First-principles data

Task: estimate the r2SCAN meta-GGA result for In3BP4 (Amm2).
Answer: volume per atom 21.9 A^3/atom

Q: What does r2SCAN meta-GGA give for Nb2CoPt intermetallic (P4/mmm, No. 123)?
A: The volume per atom is 15.4 A^3/atom.

Task: estimate the r2SCAN meta-GGA result for Fe2AlO4 spinel (Fd-3m, No. 227).
Answer: volume per atom 10.1 A^3/atom

Task: estimate the EAM (force field) result for Co4Ni3 intermetallic (I4/mmm, No. 139).
Answer: volume per atom 11.0 A^3/atom

Task: estimate the r2SCAN meta-GGA result for Hf2CoNi intermetallic (Amm2, No. 38).
Answer: volume per atom 15.6 A^3/atom

Task: estimate the r²SCAN+U result for copper cobalt gold oxide (CuCo2AuO4) (R-3m, No. 166).
Answer: volume per atom 10.4 A^3/atom

Q: What does r²SCAN+U give for nickel niobium oxide (Ni2NbO5) (I4mm, No. 107)?
A: The volume per atom is 14.1 A^3/atom.

Task: estimate the DFT (PBEsol) result for V2NbCN2 (Imm2, No. 44).
Answer: volume per atom 10.1 A^3/atom

Q: What does BEEF-vdW give for Mo12NiPtGa2 intermetallic (Fm-3, No. 202)?
A: The volume per atom is 15.3 A^3/atom.

Q: What does r²SCAN+rVV10 give for C15H8O4 (P-1, No. 2)?
A: The volume per atom is 9.6 A^3/atom.

Task: estimate the WC result for TaWSi2As2 (P4mm, No. 99).
Answer: volume per atom 15.6 A^3/atom

Task: estimate the r2SCAN meta-GGA result for yttrium platinum selenide (Y5PtSe4) (I4/mmm, No. 139).
Answer: volume per atom 24.2 A^3/atom

Task: estimate the WC result for Cs3AgTe (P63/m) (-1.5% uniaxial strain along [0001]).
Answer: volume per atom 44.2 A^3/atom

Task: estimate the HSE06 hybrid DFT result for lithium calcium aluminum nitride (LiCaAl3N4) (I41/a, No. 88).
Answer: volume per atom 11.0 A^3/atom
In experiments on it, the volume is 11.13 Å³/atom (293 K, diffraction).

Task: estimate the MACE-MPA-0 (machine-learned potential) result for potassium lanthanum tin oxide (KLaSn2O6) (I-42m, No. 121) (biaxially strained by -1% in the (001) plane).
Answer: volume per atom 13.5 A^3/atom

Task: estimate the r²SCAN+D3(BJ) result for Re2MoS5Te (Cm, No. 8).
Answer: volume per atom 19.2 A^3/atom

Q: What does MEAM (force field) give for Co3Ni (Pm-3m) (at 1.5 GPa)?
A: The volume per atom is 10.9 A^3/atom.

Task: estimate the DFT-LDA result for AgSnBi intermetallic (I4mm, No. 107).
Answer: volume per atom 23.9 A^3/atom

Q: What does r2SCAN meta-GGA give for LaMg4Sn2 (P42/mnm)?
A: The volume per atom is 25.4 A^3/atom.

Task: estimate the optB88-vdW result for barium hafnium titanium phosphide (Ba3HfTi2P6) (C2/m, No. 12).
Answer: volume per atom 23.6 A^3/atom

Q: What does r²SCAN+rVV10 give for InAsTe3 (R3m)?
A: The volume per atom is 32.6 A^3/atom.

Q: What does r²SCAN+rVV10 give for BP4S3Br3 (P21/m, No. 11)?
A: The volume per atom is 25.2 A^3/atom.

Task: estimate the PET-OMat-S (machine-learned potential) result for Fe5PtPdNi3 (Amm2).
Answer: volume per atom 12.3 A^3/atom

Q: What does DFT (PBEsol) give for tin iron germanide (SnFe3Ge2) (P6/mmm, No. 191)?
A: The volume per atom is 14.6 A^3/atom.

Q: What does TM give for ordered RuAl0.5Ga1.5 (C2, No. 5)?
A: The volume per atom is 13.8 A^3/atom.

Q: What does DFT (PBEsol) give for Cs4AgBr3 (Cmmm)?
A: The volume per atom is 47.5 A^3/atom.

Task: estimate the r²SCAN+rVV10 result for NdAlBi2 intermetallic (P21/c, No. 14).
Answer: volume per atom 28.8 A^3/atom

Q: What does r2SCAN meta-GGA give for calcium lanthanum oxide (Ca3LaO4) (I4132, No. 214)?
A: The volume per atom is 14.7 A^3/atom.

Q: What does DFT (PBEsol) give for ordered In0.6Ga0.4As0.8Sb0.2 (R3m, No. 160)?
A: The volume per atom is 27.2 A^3/atom.

Q: What does r2SCAN meta-GGA give for Mn2Fe5GaN8 (I-4m2)?
A: The volume per atom is 11.1 A^3/atom.

Task: estimate the r²SCAN+rVV10 result for rubidium strontium beryllium chloride (RbSrBeCl5) (C2/c, No. 15).
Answer: volume per atom 29.6 A^3/atom

Q: What does r²SCAN+U give for FeAs2O4 (P42/mbc)?
A: The volume per atom is 14.6 A^3/atom.